Q: What does PBEsol+DMFT give for TiMo<sub>3</sub>S<sub>2</sub>Se<sub>4</sub>Te<sub>2</sub> [P3m1, no. 156]?
A: The largest long-lived d-shell local moment in the paramagnetic state is 0.397 Bohr magnetons, the max. instantaneous d moment is 1.757 Bohr magnetons and the quasiparticle mass enhancement 1/Z is 1.208.

Task: estimate the r²SCAN result for CuAg<sub>4</sub> [C2/m, no. 12].
Answer: ρλ along the worst axis 9.95 ×10⁻¹⁶ Ω m²

Task: estimate the r2SCAN+rVV10 result for InBi [F-43m, no. 216].
Answer: bulk modulus divided by modulus of rigidity 2.34, v<sub>l</sub> 2.91 km s⁻¹, transverse elastic wave velocity v<sub>t</sub> 1.52 km s⁻¹, mean acoustic wave velocity 1.70 km s⁻¹, Debye characteristic temperature 151 K and minimum phonon thermal conductivity 0.29 W/m·K
Experiment gives InBi (P4/nmm) a Debye temperature of 139.8 K (calorimetric, low-temperature specific heat).

Q: What does r2SCAN+rVV10 with HSE06 band edges give for selenium-site arsenic in AlSiSe<sub>3</sub> [P-31m, no. 162]?
A: The zero-phonon line energy E<sub>ZPL</sub> for capture of an electron by the defect with charge 0 is 1.51 eV, the reorganisation energy λ for electron capture by a centre of charge 0 is 0.54 eV, the ⟨ħω⟩ (e⁻ capture, initial q = 0) is 33 meV, the lower bound to the Huang-Rhys S factor for electron capture at a centre in charge state 0 is 16.3, the classical nonradiative multiphonon (NMP) barrier for electron capture in charge state 0 is 0.43 eV and the luminescence band maximum for radiative capture of an electron by the defect with charge 0 is 0.96 eV.

Task: estimate the r²SCAN result for Ta<sub>5</sub>Cu<sub>4</sub>Ge<sub>4</sub> [I4/m, no. 87].
Answer: 5d orbital population per Ta atom (occupied states) 4.2, occupied Ta 5d band centre relative to E<sub>F</sub> -2.63 eV, 3d orbital population per Cu atom (occupied states) 9.7, occupied Cu 3d band centre relative to E<sub>F</sub> -3.73 eV, 4s orbital population per Ge atom (occupied states) 1.3 and occupied Ge 4s band centre relative to E<sub>F</sub> -10.19 eV

Q: What does r2SCAN+U give for spinel LiCrGeO<sub>4</sub> [Imma, no. 74]?
A: The 3d orbital population per Cr atom (occupied states) is 4.1, the occupied Cr 3d band center relative to the valence band maximum is -2.01 eV, the 4s orbital population per Ge atom (occupied states) is 0.6, the occupied Ge 4s band center relative to the valence band maximum is -8.06 eV, the 4p orbital population per Ge atom (occupied states) is 0.9 and the occupied Ge 4p band center relative to the valence band maximum is -5.35 eV.

Q: What does r²SCAN give for Ag<sub>3</sub>WO<sub>3</sub>F<sub>3</sub> [R3, no. 146] (remark: has imaginary modes)?
A: The phonon ω<sub>min</sub> (imaginary modes negative) is -23 cm⁻¹, the maximum phonon frequency is 895 cm⁻¹ and the highest LO phonon frequency at Γ is 894 cm⁻¹.

Task: estimate the r²SCAN result for FeAuZn6 [P4/mmm].
Answer: shortest Fe–Zn bond length 2.63 Å, Zn–Zn nearest-neighbor distance 2.63 Å and shortest Au–Zn bond length 2.74 Å

Q: What does r2SCAN+rVV10 give for ScSe3 [Cmcm]?
A: The r.m.s. amplitude of vibration of scandium parallel to the a axis at 298 K is 0.087 Å, the rms vibrational amplitude of Sc in the b direction at 298 K is 0.093 Å, the square root of the c-axis mean-square displacement (MSD) of Sc at 298 K is 0.087 Å, the r.m.s. amplitude of vibration of selenium parallel to the a axis at 298 K is 0.091 Å, the rms vibrational amplitude of Se in the b direction at 298 K is 0.096 Å and the square root of the c-axis mean-square displacement (MSD) of Se at 298 K is 0.091 Å.

Task: estimate the r²SCAN result for Pt<sub>2</sub>SbAs [P3m1, no. 156].
Answer: real permittivity ε′ at 633 nm -3.3 and Im(ε) at 633 nm 24

Task: estimate the r2SCANh, of the electrons alone, at long wavelengths result for orthorhombic Y<sub>2</sub>TiO<sub>5</sub>.
Answer: Δn 0.033 and index of refraction (n) 1.975

Task: estimate the HSE06 + SOC result for CdIn<sub>4</sub>P<sub>4</sub>Se [R3m, no. 160].
Answer: intrinsic S at 900 K -542 μV K⁻¹